Calculated properties

[r2SCAN meta-GGA] LaAu2Al3 in No. 12: ΔE_hull = 33 meV/atom, cohesive energy of the solid = 4.32 eV atom⁻¹, N(EF) = 0.32 per eV per atom, unrenormalized Sommerfeld coefficient γ0 = 4.50 mJ/(mol K²), crystal density = 8.48 g/cc, energy of formation including the spin-orbit interaction = -0.755 eV atom⁻¹
[r2SCAN meta-GGA] Sm4Ge3S12 in R3c: CV at 50 K = 124 J/(mol K), CV at 100 K = 256 J/(mol K), CV at 200 K = 384 J/(mol K), CV at 298 K = 428 J/(mol K), CV at 600 K = 462 J/(mol K), CV at 1000 K = 469 J/(mol K)
[r2SCAN meta-GGA] KAgCO3 (potassium silver carbonate) in No. 73: CV at 50 K = 33.6 J/(mol K), CV at 100 K = 66.0 J/(mol K), CV at 200 K = 91.2 J/(mol K), CV at 298 K = 105.0 J/(mol K), CV at 600 K = 129.0 J/(mol K), CV at 1000 K = 140.4 J/(mol K)
[r2SCAN meta-GGA] Ca2Mg3Cu4 in No. 12: ΔE_hull = 61 meV/atom, cohesive energy of the solid = 2.83 eV atom⁻¹, N(EF) = 0.37 per eV per atom, unrenormalized Sommerfeld coefficient γ0 = 7.92 mJ/(mol K²), crystal density = 3.80 g/cc
[r2SCAN meta-GGA] LaRh3Si2 in No. 74: electron–phonon coupling constant λ = 0.13, partial λ of the lowest three phonon branches relative to λ_tot = 24 %, superconducting transition temperature = 0.00 K, anisotropic superconducting transition temperature = 0.00 K, phonon-enhanced Sommerfeld coefficient = 2.4 mJ/(K² mol of formula units), DOS at EF summed over both spin channels = 0.15 per eV per atom [lab value: Sommerfeld coefficient 3 mJ/(mol K²) (below about 7 K, from the heat capacity, on a polycrystal)]
[r2SCAN+rVV10] Ba4O3 in R-3m: ΔE_hull = 44 meV/atom, cohesive energy of the solid = 4.88 eV atom⁻¹, N(EF) = 0.40 per eV per atom, unrenormalized Sommerfeld coefficient γ0 = 6.51 mJ/(mol K²), crystal density = 5.50 g/cc
[r2SCAN meta-GGA] ZrRuGe in Ima2: ΔE_hull = 0.0 meV/atom, cohesive energy of the solid = 6.14 eV atom⁻¹, N(EF) = 0.34 per eV per atom, unrenormalized Sommerfeld coefficient γ0 = 2.43 mJ/(mol K²), crystal density = 8.89 g/cc
[r2SCAN meta-GGA] Sc4RhIr2 in R-3m: ΔE_hull = 6 meV/atom, cohesive energy of the solid = 6.11 eV atom⁻¹, N(EF) = 0.58 per eV per atom, unrenormalized Sommerfeld coefficient γ0 = 9.59 mJ/(mol K²), crystal density = 8.52 g/cc, energy of formation including the spin-orbit interaction = -0.984 eV atom⁻¹
[r2SCAN meta-GGA] Mg5Rh3 in No. 65: ΔE_hull = 28 meV/atom, cohesive energy of the solid = 3.52 eV atom⁻¹, N(EF) = 0.22 per eV per atom, unrenormalized Sommerfeld coefficient γ0 = 4.08 mJ/(mol K²), crystal density = 5.66 g/cc
[r2SCAN meta-GGA] BaMgAg2Ga in Imm2: ΔE_hull = 92 meV/atom, cohesive energy of the solid = 2.72 eV atom⁻¹, N(EF) = 0.55 per eV per atom, unrenormalized Sommerfeld coefficient γ0 = 6.45 mJ/(mol K²), crystal density = 5.97 g/cc
[r2SCAN meta-GGA] BaCu2(AsO4)2 in P21/c: S_vib(50 K) = 29 J/(mol K), S_vib(100 K) = 87 J/(mol K), S_vib(200 K) = 195 J/(mol K), S_vib(298 K) = 283 J/(mol K), S_vib(600 K) = 476 J/(mol K), S_vib(1000 K) = 632 J/(mol K)
[PBEsol+DMFT] LaPdGeN in No. 129: electronic heat capacity coefficient = 3.924 mJ/(mol K²)